Reported measurements

## K2MnF6 (trigonal, P-3m1, Z = 1, X-ray powder diffraction)
Measured results
cell volume V: 131 Å³

## ZrSiO4 (I41/amd, 24 atoms per cell, diffraction)
Measured results
cell volume V: 262 Å³

## Au3LiNa2 (ordered MgZn2 type, P63/mmc, 12 atoms per cell)
Measured results
cell volume V: 230 Å³

## Gd3Ga5O12 (garnet, Ia-3d, Z = 8, single crystal, Czochralski grown, slightly Gd-rich)
Measured results
cell volume V: 1900 Å³

## YRh3C (Pm-3m, 5 atoms per cell, powder)
Measured results
cell volume V: 70 Å³

## NiSbS (P213, 12 atoms per cell, diffraction)
Measured results
cell volume V: 206 Å³

## Nd3InN (cubic, Pm-3m, 5 atoms per cell)
Measured results
cell volume V: 124 Å³

## H2CN2 (Pna21, Z = 24, 200 K, diffraction)
Measured results
cell volume V: 1230 Å³

## Cs2PuCl4O2 (C2/m, Z = 2, 141 K, diffraction)
Measured results
cell volume V: 531 Å³

## CuRh2S4 (cubic spinel, Fd-3m, 56 atoms per cell, ceramic, X-ray diffraction)
Measured results
cell volume V: 938 Å³

## CoAsS (cobaltite, P213, Z = 4)
Measured results
cell volume V: 174 Å³

## Dy3ReO7 (C2221, Z = 4, diffraction)
Measured results
cell volume V: 588 Å³